Computed values

Crystal, Symmetry, Case, Functional, Remark, Result, lab value
GaFeTe2, "C2/m, #12", -, r²SCAN+rVV10, -, E_f -0.23 eV per atom, -
Nb, "Im-3m, #229", at p = 2 GPa, vdW-DF-cx, -, V/N 17.5 Å^3/atom, Nb (Im-3m) at ambient pressure: volume 18.56 Å³/atom (diffraction)
zinc-blende GaAs, F-43m, -3% biaxial strain in the (001) plane, GW (G0W0 from PBE), -, calculated energy gap 1.46 eV, unstrained GaAs (F-43m): band gap 1.43 eV (bulk)
CaRbI3, "Pnma, #62", -, DFT (PBE), -, crystallographic density Dx 3.81 g cm⁻³; energy above the convex hull of competing phases -3 meV/atom; cohesive energy 2.92 eV per atom, -
RePbO4I, "R3, #146", -, r²SCAN+rVV10, -, total magnetic moment per atom 0.00 μ_B/atom, -
cubic Rb2S, -, -, r²SCAN+D4, -, calculated energy gap 2.38 eV, -
PtTa3CeB4, "Imm2, #44", -, DFT (PBE), -, V/N 13.2 Å^3/atom, -
Sn3AuK, "I4mm, #107", -, DFT (PBE), -, crystallographic density Dx 6.68 g cm⁻³; cohesive energy 2.96 eV per atom; density of states at the Fermi level 0.43 per eV per atom, -
Cu2AgRh, "P4/mmm, #123", lattice fixed to that of NiAgCu2, MACE-MPA-0 (machine-learned potential), -, lowest Γ-point phonon frequency excluding acoustic modes (imaginary reported as negative) 131.5 1/cm, -
HfNbN2, P-6m2, -, DFT (r2SCAN), -, ρ0λ averaged over transport directions 13.52 10⁻¹⁶ Ω m²; basal-plane ρλ 18.79 10⁻¹⁶ Ω m²; ρ0λ along c 8.665 10⁻¹⁶ Ω m²; νH 0.257; longitudinal wave velocity of the polycrystalline aggregate 6.896 km/s; isotropic aggregate VS 3.945 km/s, -
B-doped diamond (C) grown at 1700 °C with a dopant concentration of 10^19.9 cm⁻³, -, -, r²SCAN, -, log10 hole carrier concentration (cm-3) 19.27; log₁₀ of the solute saturation concentration in cm⁻³ 20.28; chemical-potential supersaturation -0.364 eV, -
CaHgSi, P-62m, -, "PET-OMAD, quasi-harmonic to first order (on a structure that the potential relaxed and DFT didn't)", -, "αL (directional avg., 300 K, ML potential) 19.3 10⁻⁶/K; MLIP-predicted mode-averaged Gruneisen parameter at T = 300 K 1.79; αa(300 K) from a machine-learned interatomic potential 18.7 10⁻⁶/K; linear thermal expansion coefficient along the b axis at 300 K from a machine-learned potential 18.7 10⁻⁶/K; thermal expansion coefficient along the c axis at 300 K from a machine-learned potential 20.4 10⁻⁶/K", -
Cu4RbSe3, "P4/mmm, #123", -, r²SCAN+rVV10, -, crystallographic density Dx 6.09 g cm⁻³; energy above the convex hull of competing phases 13 meV/atom; cohesive energy 3.63 eV per atom; density of states at the Fermi level 0.37 per eV per atom, -
GaSb-I, -, at p = 4 GPa, DFT (PBEsol), -, V/N 26.7 Å^3/atom, -
WTa2Bi2K2O12, "R-3, #148", -, HSE06 with spin-orbit coupling, -, spin splitting at the bottom of the conduction band with the HSE06 hybrid functional 0.000 meV; bandgap calculated using HSE06 with SOC 3.49 eV; valence-band-edge spin splitting calculated with HSE06 0.000 meV; HSE06 Rashba coefficient αR at the CBM 0.00 eV Å; coefficient of the k-linear term in the valence-band-edge spin splitting calculated with HSE06 0.00 eV Å; direct–fundamental bandgap difference ΔEg in HSE06 with SOC 0.00 eV, -
SnHfC2, "P-4m2, #115", -, HSEsol, -, calculated minimum direct band gap 1.914 eV, -
PtSeTe, "P3m1, #156", "(11-20) surface, thickness t = 3.9 Å", DFT (PBE), -, average nearest-neighbour interatomic distance 2.521 angstrom; extent of the slab's atomic coordinates along the surface normal 2.453 angstrom; minimum nearest-neighbour distance 2.511 angstrom, -
Ti2SiGe, "Pmmm, #47", -, DFT (PBEsol), -, lowest Γ-point phonon frequency excluding acoustic modes (imaginary reported as negative) 90.32 1/cm, -
K2ClBr, "R-3m, #166", biaxially strained by -0.5% in the (0001) plane, r²SCAN+D3(BJ), -, V/N 32.5 Å^3/atom, -
GeSi4C5, P3m1, -, DFT (PBE), -, direction-averaged hole mass mh (harmonic mean) 0.553 m0, -
BiSnSbS4, "R3m, #160", "2D sheet, layer number N = 1", DFT-LDA, -, cleavage energy 0.21 J m-2, -
AlPt2Tm, "Fm-3m, #225", -, DFT (PBE), -, crystallographic density Dx 13.73 g cm⁻³; density of states at the Fermi level 0.45 per eV per atom, -
LuI2Br, "C2/m, #12", -, an optimally tuned hybrid with spin-orbit coupling, -, calculated energy gap 4.99 eV, -
Ti2ZrHfN4, "I-4m2, #119", -, PET-MAD-S 1.6 (machine-learned potential), -, V/N 10.8 Å^3/atom, -
Be2SeS, P-4m2, 2 + 2 superlattice, PET-OMAD-S (machine-learned potential), -, V/N 15.5 Å^3/atom, -
Ba(ClO2)(IO3), Cm, no spin, DFT (r2SCAN), -, crystallographic density Dx 4.05 g cm⁻³; cohesive energy 3.34 eV per atom, -
half-Heusler BiRhHf, -, -, r²SCAN+rVV10, -, crystallographic density Dx 12.69 g cm⁻³; energy above the convex hull of competing phases -113 meV/atom; cohesive energy 5.76 eV per atom, -
rock-salt ZrN, "Fm-3m, #225", biaxially strained by -1.5% in the (001) plane, WC, -, lowest Γ-point phonon frequency excluding acoustic modes (imaginary reported as negative) 485.1 1/cm, -
WTe2, -, "sheet, two layers, parallel, Te over W", rev-vdW-DF2, doubtful, binding energy per unit area between the two layers 0.353 J m-2, -
FeMgLiF6, "Cmmm, #65", element: Li, r²SCAN+U, -, average lithium binding energy Eb 7.09 eV per atom; V_avg for 100% Li extraction 7.09 V; ΔV/V0 on Li insertion (V0 = volume of the Li-free host) -0.9 %; E_hull of the fully Li-depleted phase (that phase excluded from the hull) 91 meV/atom; average deinsertion voltage Vav (100% of Li removed) 7.09 V, -
BaCuScS3, Cmcm, -, hybrid DFT (HSE06), -, total magnetic moment per atom 0.00 μ_B/atom, -
AlB2-type MgB2, -, biaxially strained by -1.6% in the (11-20) plane, DFT (r2SCAN), -, lowest Γ-point phonon frequency excluding acoustic modes (imaginary reported as negative) 356.8 1/cm; EPC constant λ 0.636; electron MFP at 300 K 20.50 nm, "unstrained MgB2 (P6/mmm): electron–phonon coupling constant 0.89 (polycrystal, 87.7% dense, by McMillan's formula, McMillan formula with Tc = 39 K)"